First-principles data

## Mg$_3$Sr$_2$Li (P6$_3$/mmc)
PBE results
magnetic moment: 0.0 μB/atom

## TaB (Pnma)
PBE results
formation energy: -0.8 eV/atom

## aragonite-type SrCO$_3$
at 0 K, the Pockels tensor results
largest clamped Pockels coefficient r: 0.00 pm/V
largest clamped n³r over the permittivity along the field: 0.00 pm/V
clamped n³r in the best direction: 0.0 pm/V

## rocksalt NbC (Fm-3m)
PBEsol results
volume: 11 Å³/atom
lab value: volume = 11.16 Å³/atom (diffraction)

## NaNH$_2$ (C2/m)
r²SCAN+rVV10 results
magnetic moment: 0.0 μB/atom

## zinc-blende AlAs (F-43m), at 1.5 GPa
GFN1-xTB (tight binding) results
volume: 21 Å³/atom
lab value: AlAs (F-43m) at ambient pressure: volume = 22.67 Å³/atom (diffraction)

## Be$_4$CuPt (R3m)
linear response in PBEsol results
electron-phonon coupling λ: 0.62

## PtLaBH (P4/nmm)
r²SCAN results
density: 9.38 g/cm³
cohesive energy: 5.18 eV/atom
states at Fermi level: 0.395 per eV per atom

## Zr3Ni3Sb4 (I-43d), element: Sb
r²SCAN, harmonic results
lowest optical phonon at Γ (negative if imaginary) by r2SCAN: 94 cm⁻¹
highest phonon at Γ without the LO shift by r2SCAN: 273 cm⁻¹
lowest phonon among the waves that double the cell (negative if imaginary) by r2SCAN: 63 cm⁻¹
most imaginary phonon (negative, or 0 if there is none) by r2SCAN: 0 cm⁻¹
top of the phonon spectrum by r2SCAN: 273 cm⁻¹
mean phonon frequency by r2SCAN: 158 cm⁻¹

## Pd$_2$Nb (Immm)
r²SCAN+rVV10 results
highest plasma frequency of any direction: 7.19 eV
difference between the highest and the lowest plasma frequency: 2.69 eV

## monoclinic HfO$_2$, copper-on-hafnium substitution, 1 in 8
rev-vdW-DF2 results
net spin moment of the cell: 1.002 μB
largest spin moment on one atom: 0.370 μB

## MgZnTe2 (P63mc)
LDA+U results
volume: 30 Å³/atom

## GeTe (R-3m)
r²SCAN+rVV10 results
density: 5.84 g/cm³
cohesive energy: 3.35 eV/atom
states at Fermi level: 0.034 per eV per atom
lab value: GeTe (R3m): density = 6.2 g/cm³, cohesive energy = 589 kJ/mol (heats of formation)

## W$_2$BSi (P-6m2)
LDA results
density of states within about 0.2 eV of the Fermi level: 0.594 states/eV per atom
mean Fermi velocity: 3.839 10⁵ m/s

## FeNbAs (P-62m)
PBE results
magnetic moment: 0.0 μB/atom

## EuSrNBr (P2/m)
r²SCAN results
density: 5.86 g/cm³
energy above competing phases: 15 meV/atom
cohesive energy: 4.08 eV/atom
states at Fermi level: 0.16 per eV per atom

## RhSn2 (I4/mcm)
r²SCAN results
formation energy: -0.4 eV/atom

## YBiO2Se (I4mm)
r²SCAN results
largest coupling k² of a plate's longitudinal thickness vibration: 3.1 %
largest longitudinal piezoelectric strain coefficient d: 25.7 pC/N
largest longitudinal piezoelectric stress coefficient: 1.04 C/m²
largest longitudinal piezoelectric voltage coefficient g: 68.2 mV m/N
hydrostatic piezoelectric coefficient: 2.7 pC/N
largest piezoelectric shear coefficient of any cut: 64.8 pC/N

## ordered In$_{0.5}$Ga$_{0.5}$N (R-3m), +1% uniaxial strain along [0001]
PBEsol results
lattice constant a: 3.128 Å
lattice constant c: 15.58 Å
density: 8.020 g/cm³
mean distance to the nearest neighbour: 2.191 Å
shortest distance from In to its first shell of neighbours: 2.297 Å
longest distance from In to its first shell of neighbours: 2.297 Å

## CsPF$_6$ (R-3m)
r²SCAN+rVV10 results
density: 3.65 g/cm³
energy above competing phases: 6 meV/atom
cohesive energy: 4.28 eV/atom

## NbP (I41md)
r²SCAN+rVV10 results
volume: 16 Å³/atom

## MgZnSe2 (P3m1), +1% biaxial strain in the (0001) plane
PBEsol+D3 results
hole mass (harmonic mean over directions): 0.370 m_e
energy relative to the unstrained cell: 1.305 meV/atom
mean in-plane stress, positive in tension: 0.882 GPa

## NaAlS$_2$O$_8$ (C2)
r²SCAN results
magnetic moment: 0.0 μB/atom

## beta-MnO$_2$ (P4$_2$/mnm)
HSE06 results
calculated band gap: 2.1 eV
lab value: band gap = 0.25 eV (pyrolusite)

## Au2S3I (R-3m)
SevenNet-l3i5 (machine-learned potential) results
lowest optical phonon at the zone centre (negative if imaginary): 30.61 cm⁻¹

## Si: silicon with 1 Pt and 1 H added, structure 152a02
r²SCAN results
energy from the start: -0.98 eV

## Al$_4$Cr$_2$Lu (I4/mmm), double counting: fixed, kelvin: 600
PBEsol+DMFT at 600 K with a fixed double counting results
magnetic ions' share of the states at the poorer edge of the gap by DMFT, taken as 0 if there is no gap or a wide band sets it: 0.0 %

## MgLi$_2$F$_4$ (Imma)
r²SCAN results
formation energy: -3.4 eV/atom

## AlV$_6$Ge (Pm-3)
r²SCAN results
volume: 13 Å³/atom

## SnSi3 (P3m1), on the lattice of GeSi3
PBEsol results
density of states within about 0.2 eV of the Fermi level: 0.124 states/eV per atom

## TiAgAl2 (I-4m2)
r²SCAN results
lowest optical phonon at the zone centre (negative if imaginary): 156.6 cm⁻¹

## AlCaGe (P6$_3$/mmc)
PBEsol with the coupling to phonons results
Sommerfeld coefficient γ: 1.52 mJ/(mol K²)